Calculated properties

B1 YS by rVV10 -> c11 228 GPa [lab value: C11 250 GPa]